Calculated properties

| Compound | Symmetry | lab value | Functional | Result |
|---|---|---|---|---|
| strontium hydride chloride | P4/nmm | - | r²SCAN | isochoric thermal pressure coefficient γV at 300 K from r²SCAN 2.54 MPa/K |
| CuBaBSe₃ | Pmn2₁ | - | r²SCAN | mass density 4.51 g/cm^3; formation energy with respect to competing phases 84 meV atom⁻¹; cohesive energy per atom 4.17 eV per atom |
| GaCu₃Br₂Cl₄ | P31m | - | the Bethe-Salpeter equation (on r2SCAN's bands) | BSE binding energy of the lowest singlet exciton 0.432 eV; energy of the first bright exciton relative to the lowest singlet exciton 0.000 meV; total oscillator strength of the lowest bright exciton 0.18 per nm³; exciton singlet–triplet splitting 45.0 meV |
| InCs₂SbCl₆ | R-3 | - | r²SCAN | net magnetization 0.00 Bohr magnetons per atom |
| hexagonal close-packed lithium | - | Li (Im-3m): bulk modulus = 11.6 GPa (experimental value quoted from Kittel's table) | PBEsol | B0 14 GPa |
| SnAl₃Li₂ | P4/mmm | - | phonons alone in PBEsol, at 300 K | electron mean free path at 300 K 10.3 nm |
| MgPbSeTe | R3m | - | PBEsol | min. optical phonon freq. at Γ (imag. as negative) 65.52 1/cm |
| PdAgCs₂I₅ | Pmm2 | - | r2SCAN+rVV10 | formation energy -0.94 eV per atom |